PBEsol run on Ag8GeS6 [Pna21] (remark: it relaxed far from the starting structure) finished: atomic volume = 19.2 Å3/atom [measured: volume = 19.99 Å³/atom (diffraction)]